Computed values

Task: estimate the DFT-r2SCAN result for NaTlS2 (space group I4/mcm).
Answer: theoretical band gap 1.49 eV

Q: What does DFT-r2SCAN give for cubic Na3SbSe4 (space group I-43m) (+1.5% biaxial strain parallel to (001))?
A: The energy relative to the unstrained cell is 1.630 meV/atom and the mean in-plane stress, positive in tension is 0.590 GPa.

Task: estimate the vdW-DF result for orthorhombic RuB2.
Answer: volume 9.4 Å³/atom
In the lab, RuB2 (Pmmn) shows a volume of 8.97 Å³/atom (diffraction).

Q: What does anisotropic Eliashberg theory in PBEsol give for B2 ScPt (space group Pm-3m)?
A: The superconducting temperature by anisotropic Eliashberg theory is 3.1 K.

Q: What does PET-MAD-S 1.6 (machine-learned potential) give for HgIn2Se4 (space group I-4)?
A: The lowest optical phonon at the zone centre (negative if imaginary) is 41.18 cm⁻¹.

Q: What does GLLB-SC give for zincblende Si0.5Ge0.5 (+1% biaxial strain in (001), no Poisson relaxation)?
A: The hole mass (harmonic mean over directions) is 0.160 m_e.

Q: What does at 0 K, r2SCAN give for LaPO4 (space group I-42m)?
A: The largest clamped Pockels coefficient r is 2.64 pm/V, the clamped n³r in the best direction is 14.7 pm/V and the largest clamped n³r over the permittivity along the field is 1.38 pm/V.

Task: estimate the DFT-r2SCAN result for BaRu2O6 (space group Fm-3m).
Answer: density 6.20 g/cm³ and cohesive energy 5.00 eV/atom